compound & space group & method & random phase approximation (RPA) bulk modulus B [GPa] & experiment \\
\hline
Ta$_2$GaC MAX phase & No. 194 & the RPA on the bulk modulus (on r2SCAN's orbitals) & 209 & - \\
orthorhombic calcium titanium trioxide & No. 62 & the RPA on the bulk modulus (on r2SCAN's orbitals) & 191 & bulk modulus 181 GPa (orthorhombic perovskite, 300 K, high-pressure XRD equation of state) \\